Computed values

## fluorite-type barium difluoride, on the r2SCAN structure
r²SCAN with spin-orbit coupling, by independent particles and with the shift to HSE06's gap, where absorption reaches 1 per μm results
remark: by direct transitions alone, 0.08 eV above the indirect gap
calculated optical (excitonic) gap: 8.84 eV
expt.: band gap = 10.6 eV (probably a direct gap, at 298 K, by two-photon absorption)